First-principles data

| formula | symmetry | case | theory | theoretical band gap [eV] | lab value |
|---|---|---|---|---|---|
| RhBiSe | P213, no. 198 | - | PBEsol | 0.25 | - |
| SnI2 (tin(II) iodide) | P63mc, no. 186 | - | HSE06 | 2.33 | SnI2 (C2/m): optical gap = 2.57 eV (the direct exciton band, at 13 K, by polarised reflectivity, on a single crystal) |
| La6FeCoSn2 | I4mm, no. 107 | -3% uniaxial deformation along [100] | r2SCAN | 0.00 | - |
| FeRuPt4Ni4 | P4mm, no. 99 | - | PBEsol+DMFT | 0.00 | - |
| ZnGaAlS2O2 | C2 | - | HSE06 | 2.51 | - |
| Ca5Si2N6 | C2/m | - | r2SCAN | 2.90 | - |
| Ba3Hf2TiO9 | P-3m1, no. 164 | - | HISS | 5.02 | - |
| Zn2InBi2 | I4/mmm, no. 139 | with the lattice vectors of Zn2InSb2 | HSEsol+SOC | 0.00 | - |